GdAlO3 perovskite [Pnma] was studied in an estimate of Ce³⁺'s light (r2SCAN+U ΔSCF and a learned potential's force constants), where its estimated Ce³⁺ Stokes shift equals 0.23 eV and its estimated FWHM of each of the two Ce³⁺ emission bands at 300 K equals 205 meV.

Within r2SCAN with HSE06 band edges, interstitial N in alpha-quartz SiO2 [P3221] (remark: further charges may be stable) is found to have a (-1/-3) charge transition level above the VBM of 6.24 eV and a (-1/-3) charge transition level below the CBM of 1.54 eV.

Within mBEEF, the (112̄0) face of AsHgP [P3m1] (5.2 Å film) is found to have a surface electron affinity of 3.82 eV.

Within r2SCAN, Ga₂PtY₅ [I4/mcm] is found to have a zz component of the Ga electric-field-gradient tensor in its principal axis system of 2.84 ×10²¹ V/m², an asymmetry parameter of the electric field gradient at Ga of 0.89, a magnitude of the Ga quadrupole coupling constant of 11.7 MHz and a highest nuclear quadrupole resonance frequency of gallium of 6.60 MHz.

Within r2SCAN, RbCo2Se3 [Cmcm] is found to have a zz component of the Rb electric-field-gradient tensor in its principal axis system of 1.61 ×10²¹ V/m², an asymmetry parameter of the electric field gradient at Rb of 0.21, a magnitude of the Rb quadrupole coupling constant of 5.19 MHz, a highest nuclear quadrupole resonance frequency of rubidium of 2.61 MHz, a zz component of the Co electric-field-gradient tensor in its principal axis system of -3.33 ×10²¹ V/m² and an asymmetry parameter of the electric field gradient at Co of 0.73.

The (100) face of Ir₄Ru₅ [I4/mmm] (12.1 Å film) was studied in HSE06, where its density of states N(E) averaged over approximately EF ± 0.2 eV equals 0.831 states/eV per atom.

Within r2SCAN with HSE06 band edges, Be_B in B₅Lu₃O₁₂ [Pmna] (site 8i at 0.2 0.47 0.85) (remark: further charges may be stable) is found to have an unpaired electron number in the q = 0 state of 1 and an unpaired electron number in the q = -1 state of 0.00.

Within HSE06, InLaSSe [Pm] is found to have an average distance from the In site to its 3 nearest neighbors of 2.692 Å.

Within rev-vdW-DF2, Pd₂Si₃ [P6₃/mmc] (+1.2% uniaxial strain along [0001]) is found to have a density of states N(E) averaged over approximately EF ± 0.2 eV of 0.302 states/eV per atom, a strain energy per atom of 1.280 meV/atom and a stress along the uniaxial loading direction (positive for tension) of 2.046 GPa.

AsBi₃S₂Se₄ [Cm] was studied in HSE06+D3(BJ), where its volume per atom equals 25.2 Å³ per atom.

Within r2SCAN, amorphous Ni56Si23Mo21 (remark: a learned potential made the glass) is found to have a Kubo–Greenwood electrical resistivity at 300 K of 160 μΩ-cm.

HgSeSi [P3m1] was studied in PBEsol, where its volume per atom equals 21.5 Å³ per atom.

Fe7Al12 [P-1] was studied in r2SCAN+DMFT at 600 K with a fixed double counting, where its resistivity change with the assumed scattering rate scaled by 0.1 equals 16 % and its κe(600 K) from paramagnetic DMFT equals 7.1 W/(m·K).

germanium monosulfide [P2₁/m] was studied in r2SCAN+rVV10, where its average distance from the Ge site to its 5 nearest neighbors equals 2.765 Å.

Within r2SCAN+rVV10 with HSE06 band edges, CaMg₂As₂(0001)/CdP₂(100) is found to have a valence band offset Ev(film) − Ev(substrate) of 0.25 eV and a conduction band offset Ec(film) − Ec(substrate) of -0.03 eV.

Ga₁₂Mn [Im3̄m] was studied in r2SCAN (remark: metallic, and in good metals electrons carry most of the heat), where its B/G equals 1.60, its longitudinal acoustic velocity equals 4.36 km s⁻¹, its shear wave velocity equals 2.54 km s⁻¹, its average elastic wave velocity vm equals 2.82 km s⁻¹, its Debye characteristic temperature equals 323 K and its theoretical minimum κL equals 0.78 W/(m·K).

Within revTPSS, chalcopyrite ZnGeAs2 [I-42d] is found to have a G_iso of 38.9 GPa, an isotropic modulus of elasticity E of 97.3 GPa, an aggregate Poisson's ratio of 0.250, an elastic stiffness constant C11 of 100 GPa, an elastic stiffness constant C12 of 46.5 GPa and an elastic stiffness constant C13 of 47.6 GPa.

Free carriers (electrons) in Bi2Te3-type indium(III) telluride [R3̄m] was studied in r2SCAN + spin-orbit coupling (remark: The undoped crystal's own electrons and holes change the coefficient by 10 μV/K or more up to 10²¹ per cm³ at 300 K, up to 10²¹ at 600 K and up to 10²¹ at 900 K, and the second set's often at heavier doping and lower temperature too. Those values, of which some even have their sign reversed, hang on the overlap, and on giving electrons and holes the same relaxation time. r2SCAN can close a real gap. HSE06 gives these bands no gap), where its absolute Seebeck coefficient S(T = 300 K) at doping level N = 1e+18 cm⁻³ equals 4 μV K⁻¹, its absolute Seebeck coefficient S(T = 300 K) at doping level N = 1e+19 cm⁻³ equals 4 μV K⁻¹, its absolute Seebeck coefficient S(T = 300 K) at doping level N = 1e+20 cm⁻³ equals 4 μV K⁻¹ and its absolute Seebeck coefficient S(T = 300 K) at doping level N = 1e+21 cm⁻³ equals -1 μV K⁻¹.

Within r2SCAN+DMFT at 600 K with a fixed double counting, paramagnetic, W5Mo [Cmmm] is found to have a gap in the paramagnetic DMFT spectral function of 0.0 eV, a DMFT mass enhancement 1/Z of 1.01, a Sommerfeld coefficient γ per formula unit from DMFT of 6.2 mJ/(mol K²), a largest DMFT instantaneous local moment m_inst along the spin quantisation axis of 1.69 μ_B and a largest dynamically screened local magnetic moment along a single axis in the paramagnetic phase (DMFT) of 0.00 μ_B.

Ag₃Pt₂ [I4/mmm] was studied in LDA, where its volume per atom equals 15.5 Å³ per atom.

CaIr₂P [I4₁/amd] was studied in r2SCAN, where its absorptive part of the interband relative permittivity at 3 eV equals 13 and its absorptive part of the interband relative permittivity at 5 eV equals 7.1.

Lu2CN2O2 [P63/mmc] (on the lattice of In2CN2O2) was studied in DD-r2SCANH, where its calculated min. direct gap equals 6.207 eV.

S₂Sb [C2/m] (-3% biaxial strain in the (001) plane) was studied in LDA, where its effective mass of electrons equals 0.31 m0.

Within r2SCAN+rVV10, V₃B₄(001) on a Ga₂Te₅(121) substrate is found to have a closest atomic contact across the interface of 2.43 Å and an interface dipole Δ of -0.23 eV.

Pt₉SrY₂ [R3̄m] was studied in r2SCAN, where its NN Pt–Pt separation equals 2.66 Å, its Y–Pt nearest-neighbor distance equals 3.07 Å and its Sr–Pt nearest-neighbor distance equals 3.13 Å.

Bi2VSbO8 [I-4] (at 10 GPa) was studied in HSE06, where its calculated min. direct gap equals 3.481 eV.

Within r2SCAN, PbFCl-type calcium hydride chloride [P4/nmm] (at 300 K) is found to have a median mean free path Λ of thermal energy carriers of 8.0 nm, a median group velocity of heat-carrying phonons of 2.8 km s⁻¹ and a median relaxation time τ of the heat carriers of 3.0 ps.

Within r2SCAN, LiS₄Sc₃ [Cmmm] is found to have a relative spread of the superconducting gap over the Fermi surface (r2SCAN, with any SOC correction) of 173 %, a clean-limit London penetration depth (r2SCAN, with any spin-orbit correction) of 54 nm, a coherence length ξ of the defect-free superconductor from r2SCAN, with any correction for spin-orbit interaction of 1236 nm, an electron–phonon coupling constant times mean square phonon energy (r2SCAN, including any spin–orbit correction) of 245 meV² and an ωln of 21.8 meV.

Within r2SCAN, brownmillerite barium indate is found to have a volume per atom of 17.0 Å³ per atom. Experimentally, Ba2In2O5 (Ima2) has a volume of 16.97 Å³/atom (diffraction).

O₃SbV [R3̄] was studied in HSE06, where its calculated direct band gap equals 2.68 eV.

Within rMS-RPBEl, Ag₂Se₄SnSr [I4̄2m] is found to have a density of states N(E) averaged over approximately EF ± 0.2 eV of 0.031 states/eV per atom.

Within r2SCAN+rVV10, CsLaCdTe3 [Cmcm] is found to have a ΔHf of -1.37 eV atom⁻¹.